Within r2SCAN meta-GGA, La2Pt6AlB [I4mm] (remark: metallic, and in good metals electrons carry most of the heat) is found to have a Pugh ratio (K/G) of 2.88, a longitudinal sound velocity of 4.02 km/s, a speed of sound (transverse waves) of 1.96 km/s, an average sound velocity of 2.20 km/s, a T_Debye of 249 K and a glass limit of κ_lat of 0.64 W/(m·K). Within r2SCAN+rVV10, C16H14N4OS [No. 2] is found to have a valence-band separation E_v1 − E_v2 of 0.03 eV. NaCo2(SeO4)2(OH)·H2O [No. 8] was studied in r2SCAN+U, where its V/N equals 10.8 Å³/atom. Ni5 Si3 [No. 38] was studied in r2SCAN, from the Fermi surface, where its ⟨ħω_p⟩ equals 4.34 eV. Within r2SCAN+U+rVV10, NH4CoPO4·H2O [No. 62] is found to have a P 3p PDOS per atom integrated over occupied states of 1.1, a normalized first moment of the occupied P 3p projected density of states about the VBM of -5.82 eV, an O 2p PDOS per atom integrated over occupied states of 5.1 and a normalized first moment of the occupied O 2p projected density of states about the VBM of -3.99 eV. Ba2 I6 Sr1 [No. 189] (-0.8% [11-20] uniaxial strain) was studied in DD-RSH-CAM, where its theoretical E_gap equals 4.49 eV. Rh4Sn3P [Pm] was studied in r2SCAN meta-GGA, where its theoretical electronic band gap E_g with SOC included equals 0.00 eV. W3Co on amorphous HfO2 was studied in r2SCAN meta-GGA (remark: a learned potential made the glass), where its workfunction of the detached gate metal equals 4.371 eV and its W_sep (unrelaxed) equals 2.921 J/m^2. orthorhombic lithium thiogallate was studied in r2SCAN meta-GGA, where its theoretical E_gap equals 3.66 eV. Experimentally, it has a band gap of 3.93 eV (300 K, optical absorption). Within r2SCAN+rVV10, Co1 I12 Tb7 [No. 148] is found to have a m_h (∥ ab) of 2.6 m₀ and a c-axis hole effective mass of 2.4 m₀. Ba2 Pt1 Rh3 Sb4 [No. 115] was studied in r2SCAN meta-GGA, where its CIELAB lightness L* equals 72, its CIELAB a* (+ red, − green) equals -1, its b* coordinate in CIELAB colour space equals 13 and its chroma (C*_ab) equals 13. A Cd monovacancy in ordered Mg0.5Cd0.5Te [No. 160] was studied in r2SCAN+rVV10 with HSE06 band edges (remark: further charges may be stable), where its 0–0 transition energy for electron capture starting from charge state -1 equals 1.07 eV, its Franck-Condon shift d_FC for capture of an electron by a center of charge -1 equals 0.35 eV, its mean energy of the phonons coupled to electron capture by a center of charge -1 equals 23 meV, its lower bound on the HR factor for electron capture at charge -1 equals 15.1, its classical barrier height E_b for radiationless electron capture at defect charge -1 equals 0.37 eV and its PL band maximum ħω_max for radiative capture of a CBM electron in charge state -1 equals 0.72 eV. PbTiO3 [C2/m] was studied in r2SCAN+rVV10, where its Pugh ratio (K/G) equals 2.34, its longitudinal sound velocity equals 4.36 km/s, its speed of sound (transverse waves) equals 2.27 km/s, its average sound velocity equals 2.54 km/s, its T_Debye equals 317 K and its glass limit of κ_lat equals 0.87 W/(m·K). In experiments on PbTiO3 (P4mm), the Debye temperature is 337 K (polycrystal, calorimetric, specific heat). Within r2SCAN meta-GGA, interstitial Ne in Cu13Ge2 [P-1] is found to have a partial atomic volume of a single added Ne atom of 22.9 Å³ and a M_tot(host cell + one Ne atom) − M_tot(host cell) of 0.00 μB. the junction between CdSe and Ga0.3125Al0.6875Sb grown on InAs(110) was studied in HSE06 + spin-orbit coupling, where its valence band offset ΔE_v (positive if lower in Ga0.3125Al0.6875Sb) equals -1.33 eV, its theoretical band gap E_g of CdSe equals 1.38 eV and its theoretical band gap E_g of Ga0.3125Al0.6875Sb equals 1.27 eV. Within HSE06 hybrid DFT, Au1 Nb1 [No. 123] is found to have a density of states within about 0.2 eV of the Fermi energy of 0.501 states/eV per atom and a Fermi velocity averaged over the Fermi surface of 8.291 10⁵ m/s. S1 Se2 Zr1 [No. 11] was studied in r2SCAN+rVV10, where its effective mass m_n* for electrons 3° away from the a axis equals 0.12 m₀, its electron effective mass at 3° from the normal to the ab plane equals 3.6 m₀ and its m_e*[010] equals 4.8 m₀. PdTaF6 [C2/m] was studied in r2SCAN+rVV10, where its elastic tensor component C44 equals 20.8 GPa, its elastic tensor component C55 equals 18.5 GPa, its elastic tensor component C66 equals 19.2 GPa, its elastic tensor component C15 equals -1.6 GPa, its elastic tensor component C25 equals -23.2 GPa and its elastic tensor component C35 equals -6.9 GPa. Cr1 V4 [No. 166] was studied in r2SCAN meta-GGA, where its wavelength of the dip in R(λ) equals 600 nm and its dip reflectivity R_dip equals 53 %. Within r2SCAN meta-GGA, Cd15 Hg8 Re1 S8 Se16 [No. 1] is found to have a magnetic moment of 0.00 Bohr magnetons per atom. Al2 Mg6 Sr1 [No. 123] was studied in r2SCAN meta-GGA, where its heat of formation equals -0.08 eV atom⁻¹. C8H12Br4 [No. 14] was studied in r2SCAN+rVV10, where its elastic tensor component C44 equals 6.0 GPa, its elastic tensor component C55 equals 8.8 GPa, its elastic tensor component C66 equals 9.2 GPa, its elastic tensor component C15 equals 0.2 GPa, its elastic tensor component C25 equals -0.9 GPa and its elastic tensor component C35 equals 2.4 GPa. Al1 Ga1 La2 Pd4 [No. 164] was studied in r2SCAN meta-GGA, where its (ρλ)_max (worst transport axis) equals 22.7 ×10⁻¹⁶ Ω m². Within PET-MAD-S 1.6+D3(BJ) (machine-learned potential), Br2 Fr1 K1 Na1 O1 Rb1 [No. 44] is found to have a polycrystalline shear wave velocity of 1.455 km/s and a Debye temperature (elastic) of 151.8 K. Within DFT (PBEsol), TiWC [Pmn21] is found to have a lowest zone-center optical phonon frequency (negative if imaginary) of 131.1 cm-1. Within DFT (PBEsol), a Ca2 Mg1 Pd2(001) slab [No. 71] is found to have a specific surface energy of 0.81 J/m^2. Within r2SCAN meta-GGA, Ga1 In1 Mg1 O4 [No. 160] is found to have an electronic dielectric constant of 3.67, an ionic contribution to the dielectric constant of 5.71, a refractive index of 1.92, a Δn of 0.056, an electronic zero-frequency reflectivity R(0) of 0.099 and an electronic polarizability α_e of 9.14 Å³ per formula unit. N1 Pu1 Te1 [No. 129] (+2% isotropic strain within the (001) plane) was studied in SevenNet-l3i5 (machine-learned potential), where its strain energy equals 16.49 meV/atom and its mean in-plane normal stress in the tension-positive convention equals 7.808 GPa. Within DD-RSH-CAM, an O monovacancy in ordered Ga1.5Al0.5O3 [No. 2] (Wyck. 2i, x/a = 0.23, y/b = 0.33, z/c = 0.39) (remark: further charges may be stable) is found to have a transition level ε(+2/0) measured from the VBM of 4.18 eV and a transition level ε(+2/0) measured down from the CBM of 2.11 eV. Within r2SCAN+rVV10, Ba1 Na2 Rb2 Sb2 [No. 166] is found to have a V/N of 37.0 Å³/atom. Within r2SCAN+rVV10, Ag2 La1 Sb2 [No. 63] is found to have a Sb 5s PDOS per atom integrated over occupied states of 1.6, an occupied Sb 5s band center relative to the Fermi level of -9.32 eV, a Sb 5p PDOS per atom integrated over occupied states of 3.5 and an occupied Sb 5p band center relative to the Fermi level of -2.66 eV. Within r2SCAN meta-GGA, Ba1 Ge2 Mg4 Si1 [No. 123] is found to have a real part of the dielectric function at 633 nm of 21 and a dielectric loss factor ε″ at 633 nm wavelength of 16.